DFT results

With DFT-LDA, we obtain for YAg (Pm-3m) a cell volume per atom of 22 A^3/atom. Experimentally, it has a volume of 23.52 Å³/atom (diffraction).